Simulation summary

Crystal  Space group  Method  Result  measured
SrSc4Ru3Sb  P4/nmm, No. 129  r2SCAN  formation enthalpy -0.78 eV/atom  -
Zn4TeSe3  R3m  Boltzmann equation in r2SCAN+rVV10  off-diagonal share of the lattice thermal conductivity at 300 K from r2SCAN Boltzmann transport 2.00 %; κL anisotropy (max/min) at 300 K from the r²SCAN phonon BTE 1.28; minimum over directions of the lattice thermal conductivity κl at 300 K from r2SCAN Boltzmann transport 10.23 W m-1 K-1; mean phonon Γ/ω at 300 K (r2SCAN BTE) 1.00 %; κl,avg (300 K, phonon BTE, r2SCAN) 12.15 W m-1 K-1; average κ_lat (r2SCAN+vdW, 300 K, grain size 20 nm) 2.96 W m-1 K-1  -
Cmcm CaTi2O4(001) on Pmc21 InGaN2(010) [wurtzite (10-10)]  -  r2SCAN+rVV10  minimum interfacial distance 1.80 angstrom; interface dipole barrier -1.15 eV  -
InO2H  Pnnm, No. 58  r2SCAN  shear modulus G 74.8 GPa; tensile modulus 196 GPa; Poisson ratio (ν) 0.31; mass per unit volume 6.27 g/cc; bulk modulus 176 GPa; universal anisotropic index 0.27  InO2H (Pmn21): density 6.25 g/cm³ (X-ray density)
Mo2N(101) deposited on cubic GaN(110)  -  r2SCAN+rVV10  minimum interfacial distance 1.98 angstrom; interface dipole barrier -0.611 eV  -
AgZnAuSiTe4  I-4, No. 82  HSE06  cell volume per atom 29.7 Å^3/atom  -
RhBi2  C2/m, No. 12  r2SCAN+rVV10  cell volume per atom 25.0 Å^3/atom  RhBi2 (P21/c): volume 24.14 Å³/atom (diffraction)
AgZnCrF6  P-31c  r2SCAN+SOC  orbital contribution to the Cr magnetic moment with spins oriented along the c axis -0.027 Bohr magnetons; orbital magnetic moment of chromium with spins along [1 −1 0] -0.026 Bohr magnetons  -